Simulation summary

Compound  Space group  Case  lab value  Method  Result
vanadium diboride (VB2)  P6/mmm  in the TaB2 lattice  -  PBEsol  C13 37.22 GPa; C33 232.7 GPa; C44 116.5 GPa; isotropically averaged Drude plasma energy 5.285 eV; in-plane Drude plasma frequency 4.988 eV; Drude plasma energy ħω_p along the c axis 5.834 eV
magnesium copper phosphide MgCu4P2  P4_2/mnm  -  -  r2SCAN  formation energy per atom -0.26 eV atom⁻¹
Ba-Pd-Al compound BaPd2Al2  I4/mmm  -  -  PBEsol  cell volume per atom 21.5 A^3/atom
potassium copper gallium sulfide KCu2GaS3  Ama2  -  -  HSE06  theoretical VBM–CBM gap 1.21 eV
strontium scandium selenide SrSc2Se4  Pnma  -  -  the study of doping limits (r2SCAN+rVV10, against HSE06's band edges)  VBM-referenced Fermi energy at the hole-doping limit -0.73 eV; n-type doping limit below the conduction band minimum -0.46 eV
iron gallium nitride FeGaN2  I-42d  -  -  r2SCAN+rVV10  magnetic moment 0.00 Bohr magnetons per atom
hydrogen iodide (HI)  C2/c  -  volume 28.91 Å³/atom (diffraction)  r2SCAN+rVV10  cell volume per atom 27.8 A^3/atom
Ge grown at 400 °C and doped with Ga to 10^20.4 cm⁻³  -  -  -  HSE (25% exact exchange in Si, 33% in Ge) defect energies with mass action  base-10 logarithm of the hole concentration per cm³ 20.40
potassium gold antimonide K2AuSb  Cmcm  temperature: 600, doping: 19  -  scattering in proportion to the density of states in PBEsol  thermoelectric power for 10¹⁹ electrons/cm³ at 600 K in the DOS scattering model -218 uV/K; Seebeck coefficient α at nh = 10¹⁹ cm⁻³ and T = 600 K with relaxation time τ ∝ 1/DOS 403 uV/K
half-Heusler YNiSb  -  at 1 gigapascals  YNiSb (F-43m) at ambient pressure: thermal conductivity 2.3 W/(m K) (300 K, lattice part)  PBEsol  lowest q = 0 optical phonon frequency ν_opt (minus sign if imaginary) 176.4 cm⁻¹; lattice thermal conductivity (κxx + κyy + κzz)/3 at 300 K 10.14 W/(m·K); mean phonon thermal conductivity κph at 300 K, excluding phonon-isotope scattering 10.43 W/(m·K)
lithium (Li)  Fm-3m  +1.2% (110) biaxial strain  unstrained Li (Im-3m): resistivity 8.55 μΩ cm (273 K, conductivity)  r2SCAN  bulk resistivity at room temperature 8.7 μΩ cm
strontium zirconium tin sulfide SrZr2SnS6  Pmc2_1  -  -  r2SCAN  cell volume per atom 23.3 A^3/atom
NaBa3SiSb  Pmn2_1  -  -  r2SCAN+rVV10 with independent particles and G0W0's gap, at long wavelengths  Δn(ω→0) in the IPA 0.170; zero-frequency IPA refractive index n(0) 3.42
AlBP2  R3m  ε_[0001] = +1.6%, uniaxial  -  PBEsol  cell volume per atom 16.0 A^3/atom
calcium gold arsenide CaAuAs  F-43m  temperature: 300, doping: 20  -  scattering in proportion to the density of states in r2SCAN with spin-orbit coupling  S (n-type, 10²⁰ cm⁻³, 300 K, τ ∝ 1/DOS) -57 uV/K; p-type Seebeck coefficient S (10²⁰ cm⁻³, 300 K, DOS-proportional scattering) 23 uV/K
BaSnS2  P21/c  -  -  r2SCAN+rVV10  frequency of the lowest-lying optic mode at the zone centre 24 cm⁻¹; highest phonon frequency at Γ with the non-analytical term correction 308 cm⁻¹
K4BrCl3  Pm-3m  -  -  PBEsol  directionally averaged hole effective mass (harmonic mean) 1.466 m_e; shear modulus (VRH average) 9.40 GPa; aggregate Young's modulus Y (VRH) 23.94 GPa; maximum phonon frequency at Γ (simulation cell) 152.7 cm⁻¹; enthalpy of mixing ΔH_mix from the Fm-3m end members KCl and KBr 7.419 meV per atom; Poisson's ratio (Voigt–Reuss–Hill average) 0.273
Zn2STe  R3m  -1.5% [0001] uniaxial strain, lateral dimensions fixed  -  LDA  me* 0.12 m_e
Al2AsSb  P-4m2  -1% biaxial strain in the (001) plane  -  PBE  lowest q = 0 optical phonon frequency ν_opt (minus sign if imaginary) 79.94 cm⁻¹
Hf2ZrS2Se4  Cm  two-dimensional structure, 2L  -  MACE-MPA-0+D3(BJ) (machine-learned potential)  energy of cleavage 0.45 J/m2
bismuth thiophosphate (BiPS4)  Cmcm  -  -  PBEsol  directionally averaged hole effective mass (harmonic mean) 0.980 m_e
TiNbCN  R3m  -  -  PBEsol  formation energy per atom -1.21 eV atom⁻¹
MnFe3B4  Pm  -  -  PBE  cell volume per atom 8.1 A^3/atom
sodium ruthenium fluoride NaRuF6  F-43m  -  -  r2SCAN  site magnetic moment (max.) 1.62 μ_B; magnetisation μ0M 0.00 T; energetic preference for ferromagnetism over the lowest-lying alternative ordering -4.6 meV per magnetic atom
silica (SiO2)  Cmc2_1  -  volume 16.90 Å³/atom (150 K, diffraction)  r2SCAN  cell volume per atom 17.0 A^3/atom
CaGa2  Fd-3m  -  -  r2SCAN  bulk elastic modulus 57 GPa
BiSeI  Pmmn  -  -  r2SCAN+rVV10 with independent particles and r2SCAN+rVV10's gap  ion-clamped dielectric constant within the independent-particle approximation (IPA) 13.93; spread in the absorption edge across light polarizations 0.29 eV
CaCdPI  P6_3mc  -  -  r2SCAN  cell volume per atom 29.3 A^3/atom
potassium tetrafluoroaluminate (KAlF4)  R-3m  treated as non-magnetic  -  r2SCAN  crystal density 2.48 g/cm3; E_coh 4.87 eV atom⁻¹
MnFeO3(OH)  Pc  -  -  r2SCAN+rVV10  crystal density 4.91 g/cm3; E_coh 4.89 eV atom⁻¹
(100)-oriented R-niobium pentoxide surface  C2/m  d_slab = 19.4 Å  Nb2O5 (phase not stated): surface ionisation energy 7.79 eV  LAK  surface ionization potential 6.17 eV
Cu2Si3P5  Imm2  -  -  r2SCAN  cell volume per atom 17.7 A^3/atom